Computed values

According to r²SCAN, NaTmO$_{2}$ in R$\bar{3}$m (remark: 4f moments left out) has a net magnetization of 0.00 μB per atom.

According to GGA-PBEsol, 2H delafossite silver aluminate has a frequency of the lowest Γ-point optical mode (negative values denote imaginary frequencies) of 48.60 1/cm, a lattice thermal conductivity (κ$_{xx}$ + κ$_{yy}$ + κ$_{zz}$)/3 at 300 K of 41.92 W m⁻¹ K⁻¹, a basal-plane (⊥ c) lattice thermal conductivity at T = 300 K of 44.98 W m⁻¹ K⁻¹, a κ$_{L}$ along the c axis at 300 K of 35.78 W m⁻¹ K⁻¹ and a directionally averaged lattice thermal conductivity at 300 K without isotope scattering of 42.44 W m⁻¹ K⁻¹.

At the r²SCAN level, Ag2TaVO6 in R3 shows a cell volume per atom of 11.6 A^3/atom.

At the GGA-PBE level, Cu3Au-type NaPb$_{3}$ shows a frequency of the lowest Γ-point optical mode (negative values denote imaginary frequencies) of 46.20 1/cm.

According to r2SCAN+rVV10, LaRh2Ga2 in P4/nmm has a spin polarization P of the electric current (P < 0 for minority spin) of 0.0 %, an rms electron velocity at the Fermi level of 4.70 10⁵ m/s, a smallest principal plasma frequency of 2.73 eV, an electron mean free path–resistivity product λρ_0 of 17.0 10⁻¹⁶ Ω m², a ρλ along the best axis of 13.8 10⁻¹⁶ Ω m² and a resistivity times electron mean free path along the axis where the product is largest of 31.9 10⁻¹⁶ Ω m².

According to GGA-PBEsol, Ba$_{2}$NiIrBr in P$\bar{6}$m2 has an electron-phonon resistivity at 300 K along the direction of highest conductivity of 67.75 μΩ-cm, a maximum-to-minimum directional resistivity ratio of 8.74 and a 300 K nanowire resistivity for a square cross section 8 nm on a side of 116.5 μΩ-cm.

According to PBE0, TiGeC$_{2}$ in P6$_{3}$mc ((0001) biaxial strain, ε$_{∥}$ = +1.6%, ε$_{⊥}$ = 0) has a computed E$_{g}$ (direct) of 2.945 eV.

According to r²SCAN, 2H-LiTaS2 in P63/mmc has a frequency shift per unit pressure of the highest Gamma-point phonon of 7.94 cm⁻¹ per GPa, a mode Grüneisen parameter γ$_{i}$ for the highest zone-centre optical mode of 1.52, a pressure-induced shift rate of the highest-frequency Raman peak of 3.12 cm⁻¹ per GPa, a γ$_{min}$ for Γ-point modes with ω > 50 cm⁻¹ of 0.68, a bulk modulus under hydrostatic pressure of 89 GPa and a highest Γ-point phonon frequency without LO–TO splitting of 465 1/cm.

According to PBE+D3(BJ), NaInTe$_{2}$ in I4/mcm (under an applied pressure of 1 GPa) has a conduction-band effective mass of 0.20 m0.

According to VASP (PBEsol with hybrid band edges), GaAs with 10^19.7 zinc dopant atoms per cubic centimetre, synthesized at 550 °C with the anion share set to 1 has a base-10 logarithm of the hole concentration per cm³ of 19.62, an acceptor ionisation energy of 0.0223 eV and a dopant supersaturation of 0.118 eV.

According to GGA-PBEsol, the (100) EuPd$_{2}$Si$_{2}$ surface in I4/mmm (film 4.2 angstroms in thickness) has a maximum site-projected spin moment of 6.573 μB.

According to DD-r2SCANH with spin-orbit coupling, Cs2(HF2)Br in C2/m has a bandgap difference (lowest direct − fundamental, DD-r2SCANH) of 0.00 eV.

At the PET-MAD-S 1.6+D3(BJ) (machine-learned potential) level, rock-salt calcium oxide in Fm$\bar{3}$m (under uniaxial strain of -0.8% in the [111] direction) shows an E(ε) − E(0) of 0.536 meV atom⁻¹ and a tension-positive uniaxial stress of -1.513 GPa.

According to r²SCAN, Nb2CN in I41/amd has a ΔE$_{f}$ of -0.90 eV per atom.

According to EAM (force field), D022 tantalum trialuminide (under an applied pressure of 6 GPa) has a cell volume per atom of 16.0 A^3/atom. In the lab, TaAl3 (I4/mmm) at ambient pressure shows a volume of 15.75 Å³/atom (293 K, diffraction).

At the r²SCAN level, trigonal magnesium arsenide shows an ion-clamped dielectric constant (r²SCAN) of 8.89.

At the GGA-PBE level, ZrSn$_{3}$O$_{8}$ in P2 (with the lattice vectors of Sn$_{3}$GeO$_{8}$) (remark: doubtful) shows a directionally averaged hole effective mass (harmonic mean) of 2.990 m0.

At the r²SCAN level, Zr$_{3}$Nb$_{2}$AlSn$_{3}$ in P6$_{3}$/mcm shows a density ρ of 7.68 g/cm³, a signed distance to the hull of all other phases (positive above) of -13 meV atom⁻¹, an atomisation energy per atom of 5.35 eV per atom and a N(E$_{F}$) of 0.30 per eV per atom.

According to HSE06, of the electrons alone, at long wavelengths, CPN3 in R-3c has a birefringence of 0.342 and an optical index n of 2.536.

According to rVV10, an atomically thin sheet of MnFePBr in Pmm2 (layer count 2) has a cleaving energy of 0.55 J/m2.

At the r²SCAN level, scandium tantalate in I$\bar{4}$m2 shows a cell volume per atom of 13.2 A^3/atom.

At the GGA-PBEsol level, tetragonal NaTaO3 in P4/mbm shows a one-third of the trace of the high-frequency dielectric tensor of 5.326.

According to r2SCAN+D4, AlSiS3 in P-31m has a density ρ of 2.56 g/cm³ and a signed distance to the hull of all other phases (positive above) of 49 meV atom⁻¹.

According to r2SCAN+U, CrAsO3 in R-3 has a net magnetization of 0.00 μB per atom.